Pb(HF$_{2}$)$_{2}$ (No. 70) was studied in r2SCAN shifted to the HSE06 gap, where its static refractive index n(0) equals 1.58, its electronic dielectric constant equals 2.49, its refractive index at 589 nm equals 1.59, its long-wavelength birefringence equals 0.045, its birefringence Δn at 589 nm equals 0.045 and its V-number equals 48.
Cs$_{3}$Sc$_{2}$PuS$_{6}$ (No. 12) was studied in r2SCAN+rVV10 shifted to the HSE06 gap, where its static refractive index n(0) equals 2.23, its electronic dielectric constant equals 4.96, its refractive index at 589 nm equals 2.36, its long-wavelength birefringence equals 0.127, its birefringence Δn at 589 nm equals 0.192 and its direct absorption onset at α = 1 μm⁻¹ equals 2.48 eV.
Within r2SCAN+U shifted to the HSE06 gap, Ba$_{4}$CaMn$_{2}$MoO$_{12}$ (No. 160) is found to have a static refractive index n(0) of 2.13, an electronic dielectric constant of 4.53, a refractive index at 589 nm of 2.21, a long-wavelength birefringence of 0.068, a birefringence Δn at 589 nm of 0.089 and a V-number of 19.
Within r2SCAN+rVV10 shifted to the HSE06 gap, Sr$_{2}$Bi$_{2}$Se$_{5}$ (No. 164) is found to have a static refractive index n(0) of 3.06, an electronic dielectric constant of 9.36, a refractive index at 589 nm of 3.74, a long-wavelength birefringence of 0.209, a birefringence Δn at 589 nm of 0.518 and a direct absorption onset at α = 1 μm⁻¹ of 1.85 eV.
Within r2SCAN+rVV10 shifted to the HSE06 gap, FrK$_{4}$Br$_{5}$ (No. 71) is found to have a static refractive index n(0) of 1.62, an electronic dielectric constant of 2.63, a refractive index at 589 nm of 1.65, a long-wavelength birefringence of 0.004, a birefringence Δn at 589 nm of 0.005 and a V-number of 37.
Within r2SCAN+U shifted to the HSE06 gap, CoSb2O6 (P321) is found to have a static refractive index n(0) of 2.12, an electronic dielectric constant of 4.50, a refractive index at 589 nm of 2.24, a long-wavelength birefringence of 0.081, a birefringence Δn at 589 nm of 0.021 and a direct absorption onset at α = 1 μm⁻¹ of 2.02 eV.
C$_{17}$H$_{16}$OS (No. 2) was studied in r2SCAN+rVV10 shifted to the HSE06 gap, where its static refractive index n(0) equals 1.78, its electronic dielectric constant equals 3.16, its refractive index at 589 nm equals 1.82, its long-wavelength birefringence equals 0.162, its birefringence Δn at 589 nm equals 0.178 and its V-number equals 28.
Within r2SCAN+rVV10 shifted to the HSE06 gap, K$_{2}$AgSbCl$_{6}$ (No. 2) is found to have a static refractive index n(0) of 2.00, an electronic dielectric constant of 4.02, a refractive index at 589 nm of 2.12, a long-wavelength birefringence of 0.039, a birefringence Δn at 589 nm of 0.056 and a V-number of 11.
AgSeCl4 (C2/c) was studied in r2SCAN+rVV10 shifted to the HSE06 gap, where its static refractive index n(0) equals 2.95, its electronic dielectric constant equals 8.73, its long-wavelength birefringence equals 1.145, its birefringence Δn at 589 nm equals 1.688, its direct absorption onset at α = 1 μm⁻¹ equals 1.24 eV and its calculated onset–gap separation (E$_{onset}$ − E$_{gap}$) equals 0.29 eV.
Within r2SCAN+rVV10 shifted to the HSE06 gap, K$_{3}$Pr$_{2}$PmSe$_{6}$ (No. 12) is found to have a static refractive index n(0) of 2.29, an electronic dielectric constant of 5.26, a refractive index at 589 nm of 2.46, a long-wavelength birefringence of 0.140, a birefringence Δn at 589 nm of 0.195 and a V-number of 9.5.
Mg$_{3}$MoO$_{6}$ (No. 148) was studied in r2SCAN shifted to the HSE06 gap, where its static refractive index n(0) equals 2.12, its electronic dielectric constant equals 4.49, its refractive index at 589 nm equals 2.22, its long-wavelength birefringence equals 0.025, its birefringence Δn at 589 nm equals 0.032 and its V-number equals 15.
Within r2SCAN+rVV10 shifted to the HSE06 gap, CsTlSnSe2 (C2/m) is found to have a static refractive index n(0) of 2.59, an electronic dielectric constant of 6.70, a refractive index at 589 nm of 2.81, a long-wavelength birefringence of 0.136, a birefringence Δn at 589 nm of 0.099 and a direct absorption onset at α = 1 μm⁻¹ of 1.54 eV.
Within r2SCAN+rVV10 shifted to the HSE06 gap, (NO2)BF4 (P21/c) is found to have a static refractive index n(0) of 1.46, an electronic dielectric constant of 2.14, a refractive index at 589 nm of 1.47, a long-wavelength birefringence of 0.281, a birefringence Δn at 589 nm of 0.293 and a V-number of 60.
Within r2SCAN+rVV10 shifted to the HSE06 gap, Y$_{2}$Te$_{3}$ (No. 15) is found to have a static refractive index n(0) of 2.91, an electronic dielectric constant of 8.48, a refractive index at 589 nm of 3.71, a long-wavelength birefringence of 0.042, a birefringence Δn at 589 nm of 0.174 and a direct absorption onset at α = 1 μm⁻¹ of 1.82 eV.
SeI$_{2}$ (No. 227) was studied in r2SCAN+rVV10 shifted to the HSE06 gap, where its static refractive index n(0) equals 2.28, its electronic dielectric constant equals 5.20, its refractive index at 589 nm equals 3.09, its direct absorption onset at α = 1 μm⁻¹ equals 1.71 eV, its calculated onset–gap separation (E$_{onset}$ − E$_{gap}$) equals 1.23 eV and its direct absorption onset at α = 10 μm⁻¹ equals 1.87 eV.
Within r2SCAN+rVV10 shifted to the HSE06 gap, C$_{11}$H$_{13}$N$_{5}$NiOS$_{4}$ (No. 4) is found to have a static refractive index n(0) of 2.09, an electronic dielectric constant of 4.37, a refractive index at 589 nm of 2.79, a long-wavelength birefringence of 0.703, a birefringence Δn at 589 nm of 1.487 and a direct absorption onset at α = 1 μm⁻¹ of 2.19 eV.
RbNaTe$_{5}$ (No. 8) was studied in r2SCAN+rVV10 shifted to the HSE06 gap, where its static refractive index n(0) equals 3.65, its electronic dielectric constant equals 13.3, its refractive index at 589 nm equals 4.21, its long-wavelength birefringence equals 1.142, its birefringence Δn at 589 nm equals 2.516 and its direct absorption onset at α = 1 μm⁻¹ equals 0.99 eV.
C$_{16}$H$_{26}$Cu$_{2}$N$_{4}$O$_{12}$ (No. 2) was studied in r2SCAN+rVV10 shifted to the HSE06 gap, where its static refractive index n(0) equals 1.65, its electronic dielectric constant equals 2.71, its refractive index at 589 nm equals 1.67, its long-wavelength birefringence equals 0.226, its birefringence Δn at 589 nm equals 0.241 and its V-number equals 36.
Within r2SCAN+rVV10 shifted to the HSE06 gap, Ca$_{4}$PSe$_{2}$Br (No. 10) is found to have a static refractive index n(0) of 2.33, an electronic dielectric constant of 5.45, a refractive index at 589 nm of 2.53, a long-wavelength birefringence of 0.045, a birefringence Δn at 589 nm of 0.092 and a direct absorption onset at α = 1 μm⁻¹ of 1.88 eV.
Within r2SCAN shifted to the HSE06 gap, Sn₂Zn₂KRb₃ (Pm, #6) is found to have a static refractive index n(0) of 3.06, an electronic dielectric constant of 9.34, a refractive index at 589 nm of 4.27, a long-wavelength birefringence of 0.606, a birefringence Δn at 589 nm of 1.566 and a direct absorption onset at α = 1 μm⁻¹ of 1.00 eV.
Li$_{2}$TlPdBr$_{6}$ (No. 2) was studied in r2SCAN+rVV10 shifted to the HSE06 gap, where its static refractive index n(0) equals 2.40, its electronic dielectric constant equals 5.74, its refractive index at 589 nm equals 3.00, its long-wavelength birefringence equals 0.210, its birefringence Δn at 589 nm equals 0.817 and its direct absorption onset at α = 1 μm⁻¹ equals 1.28 eV.
Rb$_{3}$U$_{2}$O$_{7}$ (No. 63) was studied in r2SCAN+U shifted to the HSE06 gap, where its static refractive index n(0) equals 1.94, its electronic dielectric constant equals 3.75, its refractive index at 589 nm equals 1.99, its long-wavelength birefringence equals 0.026, its birefringence Δn at 589 nm equals 0.019 and its V-number equals 25.
Within r2SCAN+rVV10 shifted to the HSE06 gap, LiHAt (No. 12) is found to have a static refractive index n(0) of 1.83, an electronic dielectric constant of 3.35, a refractive index at 589 nm of 1.88, a long-wavelength birefringence of 0.045, a birefringence Δn at 589 nm of 0.050 and a V-number of 23.
LiMnInF6 (P42nm) was studied in r2SCAN+U shifted to the HSE06 gap, where its static refractive index n(0) equals 1.48, its electronic dielectric constant equals 2.19, its refractive index at 589 nm equals 1.49, its long-wavelength birefringence equals 0.025, its birefringence Δn at 589 nm equals 0.025 and its V-number equals 67.
NaSr$_{3}$UO$_{6}$ (No. 167) was studied in r2SCAN+U shifted to the HSE06 gap, where its static refractive index n(0) equals 1.86, its electronic dielectric constant equals 3.46, its refractive index at 589 nm equals 1.89, its long-wavelength birefringence equals 0.010, its birefringence Δn at 589 nm equals 0.011 and its V-number equals 39.
Within r2SCAN shifted to the HSE06 gap, Ca$_{3}$CdS$_{4}$ (No. 123) is found to have a static refractive index n(0) of 2.29, an electronic dielectric constant of 5.26, a refractive index at 589 nm of 2.42, a long-wavelength birefringence of 0.018, a birefringence Δn at 589 nm of 0.028 and a direct absorption onset at α = 1 μm⁻¹ of 2.90 eV.
laurionite-type Pb(OH)I was studied in r2SCAN shifted to the HSE06 gap with spin–orbit coupling, where its static refractive index n(0) equals 2.37, its electronic dielectric constant equals 5.63, its refractive index at 589 nm equals 2.56, its long-wavelength birefringence equals 0.125, its birefringence Δn at 589 nm equals 0.175 and its V-number equals 8.9.
Within r2SCAN+U shifted to the HSE06 gap, K2TiF5 (Pnma) is found to have a static refractive index n(0) of 1.47, an electronic dielectric constant of 2.16, a refractive index at 589 nm of 1.48, a long-wavelength birefringence of 0.035, a birefringence Δn at 589 nm of 0.034 and a V-number of 65.
LaScO3 (P63/mmc) was studied in r2SCAN shifted to the HSE06 gap, where its static refractive index n(0) equals 1.96, its electronic dielectric constant equals 3.83, its refractive index at 589 nm equals 1.99, its long-wavelength birefringence equals 0.018, its birefringence Δn at 589 nm equals 0.020 and its V-number equals 39. Measurements on LaScO3 (Pnma) find a refractive index of 2.11 (film, ellipsometry at 400 nm).
Within r2SCAN shifted to the HSE06 gap, Ca(OH)Cl (No. 186) is found to have a static refractive index n(0) of 1.67, an electronic dielectric constant of 2.79, a refractive index at 589 nm of 1.69, a long-wavelength birefringence of 0.005, a birefringence Δn at 589 nm of 0.006 and a V-number of 52.
Within r2SCAN+rVV10 shifted to the HSE06 gap, C$_{14}$H$_{20}$O$_{3}$ (No. 2) is found to have a static refractive index n(0) of 1.62, an electronic dielectric constant of 2.62, a refractive index at 589 nm of 1.64, a long-wavelength birefringence of 0.106, a birefringence Δn at 589 nm of 0.116 and a V-number of 55.
rhombohedral Fe$_{2}$(SO$_{4}$)$_{3}$ was studied in r2SCAN+U shifted to the HSE06 gap, where its static refractive index n(0) equals 1.75, its electronic dielectric constant equals 3.06, its refractive index at 589 nm equals 1.81, its long-wavelength birefringence equals 0.002, its birefringence Δn at 589 nm equals 0.003 and its V-number equals 17. When Fe2(SO4)3 (R-3) is measured, the refractive index is 1.775 (powder, at 589 nm).